According to r2SCAN+rVV10, Rb$_{2}$Cr$_{2}$GeSe$_{6}$ (C2/m, #12) has a magnetization M of 0.0 μ_B/atom.

At the r2SCAN+rVV10 level, La$_{3}$Sb (Pm$\bar{3}$m, #221) shows an average Bader charge of La of 0.59 e and an average Bader charge of Sb of -1.78 e.

According to HSE06+D3(BJ), 1T-vanadium(IV) sulfide (P$\bar{3}$m1, #164) (+1.2% uniaxial deformation along [11$\bar{2}$0]) has a magnetization M of 0.3 μ_B/atom.

According to HSE06 hybrid DFT, Ba$_{3}$Ga$_{2}$Si$_{2}$ (C2/m, #12) has a density of states within about 0.4 eV of the Fermi energy of 0.316 states/eV per atom.

According to DFT (PBEsol), HfZrTi$_{2}$Si$_{2}$ (Cm, #8) has an intrinsic resistivity at 300 K of 27 μΩ cm.

At the r2SCAN0 level, aluminium antimonide (AlSb) shows a modulus of elasticity in shear (isotropic) of 35.1 GPa, a Young's modulus of a randomly oriented polycrystal of 88.1 GPa, a polycrystalline Poisson's ratio ν of 0.255, an elastic constant C$_{11}$ of 92.7 GPa, an elastic constant C$_{12}$ of 43.5 GPa and an elastic constant C$_{13}$ of 43.5 GPa. As measured, it has a shear modulus of 33 GPa (polycrystal, 298 K), a Young's modulus of 83 GPa (polycrystal, 298 K), a Poisson's ratio of 0.268 (isotropic average of measured elastic constants), a C11 of 89.4 GPa (300 K) and a C12 of 44.27 GPa (single crystal, 300 K).

According to DFT-LDA, a neutral C interstitial in Fe3CoSi4 (R3) (32-atom cell) has a density of states within about 0.4 eV of the Fermi energy of 0.699 states/eV per atom, a near-E$_{F}$ spin polarization of -13.33 %, a net spin magnetic moment per cell of 6.804 Bohr magnetons and a largest single-site spin moment (m$_{max}$) of 0.528 Bohr magnetons.

At the r2SCAN with HSE06 band edges level, Ir vacancy in In7GeIrO8 (F-43m) shows an unpaired electron count at charge +2 of 1 and an unpaired electron count at charge +1 of 0.00.

At the PBE0 level, boron substituting for silicon adjacent to carbon substituting for silicon in beta-trisilicon tetranitride shows a complex binding energy ((B$_{\mathrm{Si}}$-C$_{\mathrm{Si}}$) (q = +1) formed from B$_{\mathrm{Si}}$ (q = 0) + C$_{\mathrm{Si}}$ (q = +1), positive if bound) of 0.70 eV, a complex binding energy ((B$_{\mathrm{Si}}$-C$_{\mathrm{Si}}$) (q = 0) formed from B$_{\mathrm{Si}}$ (q = 0) + C$_{\mathrm{Si}}$ (q = 0), positive if bound) of 0.55 eV, a complex binding energy ((B$_{\mathrm{Si}}$-C$_{\mathrm{Si}}$) (q = -1) formed from B$_{\mathrm{Si}}$ (q = -1) + C$_{\mathrm{Si}}$ (q = 0), positive if bound) of -0.06 eV, a complex binding energy ((B$_{\mathrm{Si}}$-C$_{\mathrm{Si}}$) (q = -2) formed from B$_{\mathrm{Si}}$ (q = -1) + C$_{\mathrm{Si}}$ (q = -1), positive if bound) of -0.17 eV and a complex binding energy ((B$_{\mathrm{Si}}$-C$_{\mathrm{Si}}$) (q = -3) formed from B$_{\mathrm{Si}}$ (q = -1) + C$_{\mathrm{Si}}$ (q = -2), positive if bound) of -0.76 eV.

At the r2SCAN meta-GGA level, hafnium substituting for aluminum adjacent to nitrogen substituting for oxygen in rhombohedral lanthanum aluminium oxide (R$\bar{3}$c, #167) (remark: Hf_Al–N_O(+5) is lower with its parts further apart; Hf_Al–N_O(+5) may not be converged) shows a complex binding energy ((Hf$_{\mathrm{Al}}$-N$_{\mathrm{O}}$) (q = +5) formed from Hf$_{\mathrm{Al}}$ (q = +1) + N$_{\mathrm{O}}$ (q = +4), positive if bound) of -1.08 eV.

According to r2SCAN+rVV10, a Fm$\bar{3}$m Pt(111)/Pnma Sr$_{3}$SiO(100) stack (remark: this method failed a lab check: work of separation) has a work of separation of 2.52 J/m^2.

At the optPBE-vdW level, palladium substituting for cobalt (site 3 of 3) in TaCo$_{3}$ (I4/mmm, #139) (substitution level 1/24) (remark: doubtful: the cells may be in different spin or electronic states, so their differences needn't come from the stated change) shows a density of states within about 0.4 eV of the Fermi energy of 1.177 states/eV per atom and a net spin magnetic moment per cell of 11.4 Bohr magnetons.